DFT results

[GW (G0W0@HSE06)] Cs4K3RbTe4 (#215): calculated band gap = 3.40 eV
[r2SCAN+U] BaCl8Na2Pu (#10): net magnetization = 0.33 μB per atom
[r2SCAN meta-GGA] O13Ti2V4 (#12): compression modulus = 177 GPa
[r2SCAN+rVV10] Fe(110)/TiC(001) interface: interfacial cleavage energy = 3.55 J/m2, adhesion work (no more than twice the surface energy of the metal) = 3.55 J/m2, Young's contact angle = 75 °, equilibrium interface separation deq = 1.74 Å
[r2SCAN with HSE06's shift] glassy Zr0.56Zn0.35Al0.09O1.6 (remark: a learned potential made the glass): calculated Tauc gap energy ET = 4.982 eV, refractive index at 633 nm = 2.082
[r2SCAN meta-GGA] marcasite FeS2 (#58) (remark: without LO-TO splitting): maximum zone-center phonon frequency (no LO-TO splitting) = 457 cm-1; vs experimental value: highest zone-centre phonon 455 cm⁻¹ (Raman scattering)
[r2SCAN+rVV10] In2BrCl (Amm2): E_f = -0.86 eV per atom
[r2SCAN meta-GGA] glassy Co0.57B0.33Si0.1 (remark: a learned potential made the glass): density ρ = 7.378 g/cm³, average coordination number = 11.38, mean nearest-neighbour bond distance = 2.319 Å, energy of formation ΔEf = -0.089 eV per atom
[r2SCAN meta-GGA] O6TiWZn (#163): magnitude of CQ(O) = 2.02 MHz, highest nuclear quadrupole resonance frequency of oxygen = 0.583 MHz
[r2SCAN0] delafossite CrO2Pd: cell length a = 2.925 Å, c-axis lattice parameter = 17.943 Å; vs experimental value: a = 2.923, c = 18.093 Å (delafossite, 300 K, hexagonal setting, synchrotron X-ray powder diffraction)
[r2SCAN meta-GGA] TeY5 (#123): Y 4d contribution to N(EF) in states per eV per Y atom = 0.83, Te 5s contribution to N(EF) in states per eV per Te atom = 0.027, Te 5p contribution to N(EF) in states per eV per Te atom = 0.091
[r2SCAN with spin–orbit coupling] Cu2In2Se3S (C2): valence-band spin-orbit splitting ΔSO = 0.073 eV, spin-splitting energy ΔE (VB) = 6 meV, spin-splitting coefficient αVB = 0.51 eV Å, SOC-induced conduction-band spin splitting = 8 meV, conduction-band spin-splitting coefficient α = 1.0 eV Å
[r2SCAN+rVV10] film of BaF2(111) on single-layer ZrS2 (remark: an idealized interface; this method failed its lab check): inverse interfacial capacitance density at fixed ionic positions = 8.5 m²/F, clamped-ion EOT penalty = 2.9 Å
[r2SCAN meta-GGA] GaN, iron–beryllium defect pair (Fe_Ga–Be_Ga): binding energy Eb for (Be_Ga–Fe_Ga)^{0} from Be_Ga^{0} + Fe_Ga^{0} (positive if bound) = 0.58 eV, binding energy Eb for (Be_Ga–Fe_Ga)^{1-} from Be_Ga^{1-} + Fe_Ga^{0} (positive if bound) = 0.01 eV, binding energy Eb for (Be_Ga–Fe_Ga)^{2-} from Be_Ga^{1-} + Fe_Ga^{1-} (positive if bound) = -0.40 eV
[HSE06 hybrid DFT] glassy O-Hf (33.3 at.% Hf, balance O), interstitial silver, mean over sites (remark: this method failed its lab check; a learned potential made the glass): (2+/1+) thermodynamic transition level above the valence band edge = 0.78 eV, (2+/1+) thermodynamic transition level below the conduction band edge = 4.84 eV, (1+/0) thermodynamic transition level above the valence band edge = 4.46 eV, (1+/0) thermodynamic transition level below the conduction band edge = 1.15 eV
[PET-OMat-S (machine-learned potential)] CuRh5 (#123), at 4 GPa: mean atomic volume = 13.5 Å³ per atom
[r2SCAN+rVV10] LiGa(BO3)(OH)·H2O (#9): second-order elastic constant C11 = 128 GPa, second-order elastic constant C12 = 45.7 GPa, second-order elastic constant C13 = 19.7 GPa, second-order elastic constant C22 = 135 GPa, second-order elastic constant C23 = 20.3 GPa, second-order elastic constant C33 = 29.0 GPa
[r2SCAN+D3(BJ)-ATM] N8Ti3Zr5 (#35), neutral titanium vacancy (site 1 of 2), 32-atom cell, from the pure elements: ΔEf = 3.15 eV
[HSE06 hybrid DFT] C8H10Mn3N8O10 (#14): calculated smallest direct gap = 2.95 eV
[HSE06 hybrid DFT] RhSi (#14): E_f = -1.00 eV per atom; vs experimental value: RhSi (P213): formation enthalpy -122.17 kJ/mol
[PET-OMat-S (machine-learned potential)] BIn2LaOs2 (#123) (remark: without LO-TO splitting): maximum zone-center phonon frequency (no LO-TO splitting) = 514 cm-1
[r2SCAN meta-GGA] As2MnMo (#31): mean atomic volume = 16.1 Å³ per atom
[r2SCAN meta-GGA] Nb3RuTa6 (#11): density of states at the Fermi level with spin-orbit coupling = 1.09 per eV per atom, atomization energy per atom with SOC = 7.15 eV per atom
[r2SCAN meta-GGA] GaHoNi (#62): unscreened Drude plasma energy = 3.60 eV, unscreened plasma energy (minimum over polarisation directions) = 2.91 eV, first (lowest) plasmon energy = 14.43 eV, plasmonic quality factor −ε1/ε2 at 633 nm = 0.13, solar absorptance of an opaque sample = 40 %, VLT (10 nm film) = 28 %